Simulation summary

At the PET-OMAD-S (machine-learned potential) level, BaSrTi2O6 (P4/mmm) (+1.5% uniaxial strain along [001], other dimensions held) shows a lowest optical phonon at the zone centre (negative if imaginary) of -206.9 cm⁻¹.
At the Stillinger-Weber (force field) level, Cd2HgSeTe2 (I-4m2) shows a lowest optical phonon at the zone centre (negative if imaginary) of 53.89 cm⁻¹.
At the PBE level, tetragonal GeO2 (+2.25% biaxial strain in the (110) plane, other dimensions held) shows a lowest optical phonon at the zone centre (negative if imaginary) of 164.9 cm⁻¹.
At the LDA level, NiAs-type PtSn (P63/mmc) (at 6 GPa) shows a lowest optical phonon at the zone centre (negative if imaginary) of 88.51 cm⁻¹.
At the PBEsol level, ZrCo2 (Fd-3m) shows a lowest optical phonon at the zone centre (negative if imaginary) of 105.4 cm⁻¹.
According to r2SCAN, Zr2TaNbN4 (P-6m2) has a lowest optical phonon at the zone centre (negative if imaginary) of 95.11 cm⁻¹.
At the PBEsol level, InScN2 (P-4m2) shows a lowest optical phonon at the zone centre (negative if imaginary) of 160.3 cm⁻¹, a mean electronic relative permittivity of 6.888, a mean lattice thermal conductivity at 300 K of 54.40 W/(m K), a lattice thermal conductivity across the c axis at 300 K of 63.40 W/(m K), a lattice thermal conductivity along the c axis at 300 K of 36.38 W/(m K) and a mean lattice thermal conductivity at 300 K with a single isotope of each element of 54.69 W/(m K).
At the PBEsol level, Ti2CuAl (I4/mmm) shows a lowest optical phonon at the zone centre (negative if imaginary) of 163.9 cm⁻¹.
At the PBEsol level, TiNbC (R3m) shows a lowest optical phonon at the zone centre (negative if imaginary) of 219.8 cm⁻¹.
At the r2SCAN level, PtCoNiAl3 (P4mm) shows a lowest optical phonon at the zone centre (negative if imaginary) of 83.78 cm⁻¹.
According to PBEsol, Nb2TaCN2 (P3m1) has a lowest optical phonon at the zone centre (negative if imaginary) of 135.8 cm⁻¹, a resistivity from phonons at 300 K (in the basal plane) of 14.15 μΩ cm, a resistivity from phonons at 300 K (along c) of 61.89 μΩ cm, an electron-phonon coupling constant λ of 0.268 and an electrons' mean free path at 300 K of 7.912 nm.
According to SevenNet-l3i5 (machine-learned potential), ZrPtGe (F-43m) (-1% uniaxial strain along [110]) has a lowest optical phonon at the zone centre (negative if imaginary) of 168.8 cm⁻¹.
According to PBEsol, zinc-blende SiGe (F-43m) (-1.6% biaxial strain in the (001) plane) has a lowest optical phonon at the zone centre (negative if imaginary) of 416.5 cm⁻¹.
At the PBEsol level, ceria (CeO2) (Fm-3m) (+1% biaxial strain in the (001) plane) shows a lowest optical phonon at the zone centre (negative if imaginary) of 268.0 cm⁻¹.
At the SevenNet-0 (machine-learned potential) level, Mo2GeSi (Fm-3m) shows a lowest optical phonon at the zone centre (negative if imaginary) of -68.09 cm⁻¹.
According to SevenNet-0 (machine-learned potential), InGa5P6 (R3) has a lowest optical phonon at the zone centre (negative if imaginary) of 75.09 cm⁻¹.
According to PBEsol, Sn3STe2 (P-3m1) has a lowest optical phonon at the zone centre (negative if imaginary) of 11.32 cm⁻¹.
At the PBEsol level, rhombohedral LaAlO3 shows a lowest optical phonon at the zone centre (negative if imaginary) of 28.98 cm⁻¹, a mean lattice thermal conductivity at 300 K of 7.892 W/(m K), a lattice thermal conductivity across the c axis at 300 K of 7.170 W/(m K), a lattice thermal conductivity along the c axis at 300 K of 9.338 W/(m K) and a mean lattice thermal conductivity at 300 K with a single isotope of each element of 7.899 W/(m K). In the lab, it shows a thermal conductivity of 9 W/(m K) (295 K) and a thermal conductivity of 0.32 W/(cm K) (single crystal, substrate at superconducting YBCO bolometer operating temperature).
At the PET-OMat-S (machine-learned potential) level, NiAs-type NiTe (P6_3/mmc) shows a lowest optical phonon at the zone centre (negative if imaginary) of 97.26 cm⁻¹.
According to PBE+rVV10L, CaF2-type CoSi2 has a lowest optical phonon at the zone centre (negative if imaginary) of 329.6 cm⁻¹.
According to PBEsol, Ba2CaN2 (I4/mmm) has a lowest optical phonon at the zone centre (negative if imaginary) of -105.5 cm⁻¹.
According to PET-OMat-S (machine-learned potential), CaAl2C2 (P-3m1) has a lowest optical phonon at the zone centre (negative if imaginary) of 195.9 cm⁻¹.
At the PBE level, BiCuSeO (P4/nmm) (at 8 GPa) shows a lowest optical phonon at the zone centre (negative if imaginary) of 66.31 cm⁻¹.
At the PBEsol level, MgSb2 (I4/mcm) shows a lowest optical phonon at the zone centre (negative if imaginary) of -41.36 cm⁻¹.
At the PBEsol level, AuCu3-type YPt3 shows a lowest optical phonon at the zone centre (negative if imaginary) of 123.7 cm⁻¹, an electron-phonon coupling constant λ of 0.275 and an electrons' mean free path at 300 K of 11.30 nm.
According to WC, InLiO (P4/mmm) has a lowest optical phonon at the zone centre (negative if imaginary) of 79.04 cm⁻¹.
At the LDA level, In2GaP2Sb (P3m1) shows a lowest optical phonon at the zone centre (negative if imaginary) of 43.33 cm⁻¹.
At the r2SCAN level, Hf2TaNbC4 (P4/mmm) shows a lowest optical phonon at the zone centre (negative if imaginary) of 117.3 cm⁻¹.
At the PBE level, W2PtNi (Pmmm) (+0.5% biaxial strain in the (001) plane) shows a lowest optical phonon at the zone centre (negative if imaginary) of 79.63 cm⁻¹.
At the PET-MAD-S 1.6 (machine-learned potential) level, rutile SnO2 (P42/mnm) shows a lowest optical phonon at the zone centre (negative if imaginary) of 114.4 cm⁻¹, a mean lattice thermal conductivity at 300 K of 43.17 W/(m K), a lattice thermal conductivity across the c axis at 300 K of 36.14 W/(m K), a lattice thermal conductivity along the c axis at 300 K of 57.24 W/(m K) and a mean lattice thermal conductivity at 300 K with a single isotope of each element of 45.75 W/(m K). Experiment gives it a thermal conductivity of 0.311 W/(cm K) (ceramic, 315 K, 98 wt% SnO2, bulk density 6.5 g/cm3), a thermal conductivity of 55 W/(m K) (rutile, in the basal plane) and a thermal conductivity of 98 W/(m K) (along c, 300 K).
According to MACE-MPA-0 (machine-learned potential), SrGaSnH (P3m1) (-0.8% biaxial strain in the (0001) plane) has a lowest optical phonon at the zone centre (negative if imaginary) of 101.9 cm⁻¹.
According to PET-OMAD-S (machine-learned potential), NiSi2 (Fm-3m) (+4.5% shear strain between [001] and [110]) has a lowest optical phonon at the zone centre (negative if imaginary) of 294.0 cm⁻¹.